Simulation summary

fluorite-type BaF2 (+2.4% axial strain along [001] at fixed cross-section) was studied in WC, where its theoretical energy band gap equals 6.7 eV. In experiments on unstrained BaF2 (cubic fluorite, Fm-3m), the band gap is 11.0 eV.
Within HSE06, AgAlSnS4 in I-4 is found to have a theoretical energy band gap of 2.7 eV.
Within r2SCAN, ZrSiO4 in I4_1/amd is found to have a theoretical energy band gap of 5.2 eV. As measured, it has a band gap of 6.5 eV (body-centred tetragonal, approximate experimental value).
A free-standing 2D crystal of ordered AlSe0.5S0.5 was studied in HSE06, where its theoretical energy band gap equals 2.6 eV.
ordered In0.5Ga0.25Al0.25Sb in P-42m was studied in r2SCAN+rVV10, where its theoretical energy band gap equals 0.4 eV.
LaNi in Cmcm was studied in r2SCAN, where its theoretical energy band gap equals 0.0 eV. As measured, LaNi (Cmcm) has a band gap of 0 eV (a metal, no gap).
perovskite-type RbTaO3 was studied in r2SCAN, where its theoretical energy band gap equals 2.5 eV.
Within DD-r2SCANH with spin-orbit coupling, Sr2WO5 in Pna2_1 is found to have a theoretical energy band gap of 5.4 eV. Measurements on Sr2WO5 (Pna21) find a band gap of 4.0 eV (powder, UV-vis diffuse reflectance).